Q: What does PBEsol+D3(BJ) give for Cu2C2N2SeS (Pm) (1/1 SL)?
A: The computed energy band gap is 2.20 eV.

Task: estimate the r2SCAN0 result for alpha-BiTaO4 (geometry optimized with r2SCAN).
Answer: computed minimum direct band gap 5.53 eV
When BiTaO4 (P-1) is measured, the band gap is 3.06 eV (powder, UV-vis diffuse reflectance).

Q: What does DFT (r2SCAN) give for Ca3Mg2Cu2As4 (P-3m1) (remark: without LO-TO splitting)?
A: The highest Γ-point phonon frequency is 306 1/cm.

Task: estimate the DFT (r2SCAN) result for NbRuIrZn (F-43m).
Answer: volume-normalised absorption cross-section of a small spherical particle in water over 400–700 nm 5.2 μm²/μm³ and volume-normalised absorption cross-section of a small spherical particle in water over 700–1350 nm 2.1 μm²/μm³

Q: What does r2SCAN+rVV10 give for melt-quenched amorphous Hf–La–Al–O (20.1 at.% Hf, 8.3 at.% La, 7.6 at.% Al and 64 at.% O) (remark: a learned potential made the glass)?
A: The isochoric specific heat capacity from harmonic phonons at 500 K is 0.373 kJ/(kg K) and the isochoric specific heat capacity from harmonic phonons at 600 K is 0.385 kJ/(kg K).

Task: estimate the DFT (r2SCAN) result for Ba2Mg3Ge4 (C2/m).
Answer: shear modulus of elasticity 34.9 GPa, Young modulus 83.9 GPa, negative ratio of transverse to axial strain 0.20, ρ 4.64 g/cc, bulk modulus under hydrostatic loading 46.6 GPa and Ranganathan–Ostoja-Starzewski anisotropy index 0.27

Q: What does DFT (r2SCAN) give for Sr2Te3O8 (C2/c)?
A: The energy above the convex hull is 40 meV/atom, the E_coh is 4.40 eV atom⁻¹, the ρ is 4.04 g/cc and the formation energy with SOC is -1.844 eV atom⁻¹.

Task: estimate the r2SCAN, for its lowest face result for L12 HfAl3.
Answer: surface energy 1.08 J/m^2 and Φ 4.40 eV

Task: estimate the hybrid DFT (HSE06) result for the Ti 2p3/2 core level of rocksalt TiC.
Answer: XPS binding energy referenced to E_F 454.52 eV

Task: estimate the AM05 result for ScGe2 (Cmcm) (+1% equibiaxial strain in (001)).
Answer: computed energy band gap 0.00 eV
Measurements on unstrained ScGe2 (Cmcm) find a band gap of 0 eV (a metal, no gap).

Q: What does r2SCAN+rVV10 give for the (101) SrPtIn surface (Pnma)?
A: The γ_surf is 0.86 J/m^2.

Q: What does DFT (r2SCAN) give for Al5P2As3 (R3m)?
A: The frequency of the lowest Γ-point optical mode (negative values denote imaginary frequencies) is 58.25 1/cm, the directionally averaged lattice thermal conductivity κ_L at 300 K is 54.55 W/(m·K), the basal-plane (⊥ c) lattice thermal conductivity at T = 300 K is 63.07 W/(m·K), the c-axis phonon thermal conductivity κ_ph at T = 300 K is 37.51 W/(m·K) and the mean κ_lat of the monoisotopic crystal at T = 300 K is 54.55 W/(m·K).

Task: estimate the r2SCAN+rVV10 result for In2SnSe3 (P21/m).
Answer: energy above the convex hull 121 meV/atom, E_coh 3.28 eV atom⁻¹, ρ 5.66 g/cc and formation energy with SOC -0.470 eV atom⁻¹

Q: What does r2SCAN+rVV10 give for Cu3TaTe4(110) deposited on CsCl(110)?
A: The shortest distance across the interface is 2.24 Å.

Q: What does DFT (r2SCAN) give for Ti3FeCo2 (P-3m1)?
A: The V_zz(Fe) is 0.06 ×10²¹ V/m² and the quadrupole asymmetry parameter for iron is 0.00.

Q: What does DFT (r2SCAN) give for TiNb2Rh (P4mm)?
A: The volume is 16.5 Å3/atom.

Task: estimate the r2SCAN+rVV10 with HSE06 band edges result for a PtS2/PtTe2 heterobilayer.
Answer: conduction band offset E_c(PtS2) − E_c(PtTe2) -0.190 eV

Q: What does HSE06 with spin–orbit coupling give for OsPS (P21/c)?
A: The 900 K thermoelectric power (TEP) without doping is 30 μV/K.

Q: What does r2SCAN+rVV10 give for PdAuIn2 (Cmcm)?
A: The shear modulus of elasticity is 21 GPa and the Young modulus is 59 GPa.

Task: estimate the DFT (r2SCAN) result for a dilute Cu solute in SrRh2Ga2 (Fddd) (remark: it replaces Rh; with a chemical potential of -1.02 eV for the replaced atom).
Answer: solution energy relative to the elemental solute 0.55 eV

Q: What does r2SCAN+rVV10 give for Ba2ZnSnN (P21/m)?
A: The Ba 5d contribution to N(E_F) in states per eV per Ba atom is 0.18, the Zn 3d contribution to N(E_F) in states per eV per Zn atom is 0.017, the Sn 5s contribution to N(E_F) in states per eV per Sn atom is 0.019, the Sn 5p contribution to N(E_F) in states per eV per Sn atom is 0.91 and the N 2p contribution to N(E_F) in states per eV per N atom is 0.16.

Q: What does r2SCAN+rVV10 give for HgO2 (C2/m)?
A: The shortest O–O distance is 1.46 Å and the minimum mercury–oxygen bond distance d_min is 2.06 Å.

Q: What does r2SCAN+U give for Sr2CoSnO6 (P4/mmm)?
A: The density of electronic states at ε_F is 0.050 per eV per atom.

Q: What does AMSET without the carriers' screening of phonons (r2SCAN's bands fitted to HSE06's, with spin-orbit coupling) give for CaRh2O4 (Pnma)?
A: The AMSET-calculated electron mobility μ_e at 900 K is 3 cm²/Vs, the AMSET-calculated power factor (PF) at 900 K, maximised over electron concentration is 4.9 μW/(cm K²), the AMSET thermopower at n = 10¹⁹ cm⁻³ and T = 900 K is -498 μV/K, the peak n-type ZT at 900 K with an assumed lattice thermal conductivity is 0.36, the electron mobility μ_e at 900 K along the second-highest-mobility axis (AMSET) is 3 cm²/Vs and the polar optical phonon scattering rate of electrons in the pure crystal at 900 K is 274.1 per ps.